Computed values

- Hf2ZnNi3Al2 in P3m1, #156: r²SCAN ρ_calc 9.255 g cm⁻³, mean nearest-neighbour (NN) spacing 2.497 Å, cell parameter a 4.125 Å, cell length c 7.943 Å, mean bond length between the Zn site and its 11 nearest neighbours 2.678 Å
- LiAuAl2S4 in I-4: r²SCAN volume 20.3 Å³/atom
- BaSrZnWO6 in F-43m, #216: r²SCAN shifted to the HSE06 gap photon energy hν at the 10 per micron onset of direct absorption 4.78 eV, absorption coefficient at 589 nm from direct transitions 0.00 per μm, η_max of an ideal 0.5 μm thick solar cell (direct transitions only) 0.0 %
- PaSc2 in R-3m: r²SCAN volume 24.4 Å³/atom
- RbBaScSi3O9 in P21/c, #14, Tm_Sc defect, in the growth limit that most favours this defect: r²SCAN with HSE06 band edges defect formation energy of the 0 charge state for EF at the valence band edge -0.06 eV
- AgAuS in P21/m, -1% biaxial strain in the (100) plane: rVV10 (remark: without LO-TO splitting) highest Γ-point phonon frequency 292 cm-1
- Co25Ni4 in I-43m, #217: r²SCAN partial DOS of Co 3d states at EF per eV and Co atom 0.80, partial DOS of Ni 3d states at EF per eV and Ni atom 1.33
- hexagonal rubidium magnesium trifluoride: a hybrid's calculation of manganese's light (HSE06 ΔSCF on r²SCAN+U's structure, scaled to measurement) Eem(Mn²⁺) 2.198 eV